Calculated properties

When hcp Y (P63/mmc) (+1.5% biaxial strain in the (0001) plane) is calculated with DFT-PBE, the volume per atom is 33.5 Å3/atom. When unstrained Y (P63/mmc) is measured, the volume is 33.01 Å³/atom (diffraction).
When L12 VIr3 is calculated with PET-OMAD-S (machine-learned potential), the modulus of rigidity (Hill average) is 213.1 GPa, the polycrystalline Young's modulus (Hill) is 524.2 GPa, the c11 is 528.6 GPa, the c12 is 220.6 GPa, the c44 is 264.9 GPa and the highest zone-center phonon frequency of the computed cell is 223.8 cm⁻¹.
We ran DFT-PBEsol on beta-Ge3N4 (initial structure: P63) and found that its computed direct gap Eg,dir is 1.967 eV.
We ran DFT-PBEsol on LaScCd2In2 (P3m1) and found that its ΔHf is -0.44 eV/atom.
When a zinc atom occupying a lithium lattice site in lithium silver iodide (LiAg3I4) (P-43m) (1 out of 4) is calculated with DFT-PBE (remark: doubtful: the moment doesn't fit the electron count, so bands are partly filled on this k-mesh), the total spin moment ms of the cell is 0.750 μB and the largest atomic spin magnetic moment is 0.493 μB.
We ran r2SCAN+rVV10 on calcium lead telluride (CaPbTe2) (P4/mmm) and found that its theoretical density is 6.28 g cm⁻³, its formation energy with respect to competing phases is 8 meV per atom and its cohesive energy per atom is 3.78 eV/atom.
We ran DFT (LDA) on a neutral molybdenum monovacancy (site 2 of 2) in tungsten molybdenum vanadium sulfide (WMo2VS8) (Pmm2) (supercell size: 24 atoms) and found that its DOS within ~0.4 eV of EF is 0.612 states/eV per atom, its total spin moment ms of the cell is 0.003 μB and its largest atomic spin magnetic moment is 0.001 μB.
We ran DFT (r2SCAN) on Ca6GeN2Se (Cmmm) and found that its CBM effective mass is 0.31 m_0.
We ran PBEsol+SOC on intermetallic LaAgPb2 (P4/nmm) and found that its DOS within ~0.2 eV of EF is 0.528 states/eV per atom.
When lithium nickel chromium oxide (Li3NiCr2O6) (P-1) is calculated with PBEsol+DMFT at 600 K, the smaller of the magnetic-ion shares of the valence and conduction band edge states in DMFT, taken as 0 when no gap exists or a wide band sets it is 57 % and the DMFT lasting moment m averaged over the Cr sites is 2.9 μB.
When indium aluminum nitride (InAlN2) (Cm) is calculated with DFT-PBE, the CBM effective mass is 0.17 m_0.
When BaHgO2 (R-3m) is calculated with r2SCAN+rVV10, the volume per atom is 23.4 Å3/atom. As measured, BaHgO2 (P6322) has a volume of 20.59 Å³/atom (diffraction).
When mercury iodide (Hg3I) (I41/amd) (treated as non-magnetic) is calculated with r2SCAN+rVV10, the ΔHf is -0.05 eV/atom.
When Ag (Fm-3m) (at 3 GPa) is calculated with SCC-DFTB (tight binding), the volume per atom is 18.7 Å3/atom. Experimentally, Ag (Fm-3m) at ambient pressure has a volume of 16.87 Å³/atom (diffraction).
When NbO2Cl (Ama2) is calculated with r2SCAN+rVV10, the theoretical density is 3.66 g cm⁻³, the formation energy with respect to competing phases is 24 meV per atom and the cohesive energy per atom is 5.96 eV/atom.
When matlockite (PbClF) (P4/nmm) is calculated with r2SCAN+rVV10, the theoretical density is 7.24 g cm⁻³, the formation energy with respect to competing phases is -47 meV per atom and the cohesive energy per atom is 3.86 eV/atom. Experimentally, it has a density of 7.12 g/cm³ (matlockite, measured specific gravity).
We ran rev-vdW-DF2 on a 2D sheet of lead bromide (PbBr2) (two monolayers in the same orientation, bromine above bromine) and found that its adhesion energy between the two layers is 0.096 J m⁻².
We ran hybrid DFT (HSE06) on scandium thallium selenide (ScTlSe2) (R-3m) and found that its computed direct gap Eg,dir is 2.015 eV.
We ran r2SCAN+U on cesium lithium iron fluoride (CsLi2FeF6) (I4mm) and found that its computed direct band gap is 3.68 eV.
When cesium thallium chloride (Cs2TlCl3) (P-3m1) is calculated with r2SCAN+rVV10, the magnetization M is 0.00 μB/atom.
We ran DFT (r2SCAN) on MnAsO4 (I41md) and found that its maximum atomic magnetic moment μ_max is 3.32 μB, its volume magnetization μ0M is 0.78 T, its magnitude of the spin polarization at the Fermi level is 81 % and its FM stabilisation energy against the most favourable competing order is 44 meV per magnetic atom.
We ran DFT (r2SCAN) on K3SbS4 (Cmc21) and found that its total (electronic + ionic) dielectric constant is 7.3.
When Fe2GeSe4 (Pma2) is calculated with r2SCAN+rVV10, the computed band gap is 0.47 eV.
We ran DFT (r2SCAN) on cesium lithium fluoride (Cs2Li3F5) (P321) and found that its magnetization M is 0.00 μB/atom.